Values from experiment

composition & method & conventional cell volume [Å³] \\
\hline
LaRu2 (Fd-3m, Z = 8, diffraction) & experiment & 458.3 \\
V2CoH4O8 (Pnma, Z = 4, 273 K, diffraction) & experiment & 706 \\
AlAs (F-43m, Z = 4, 300 K) & experiment & 181.4 \\
TlVO3 (Pbcm, 20 atoms per cell, X-ray diffraction) & experiment & 331.7 \\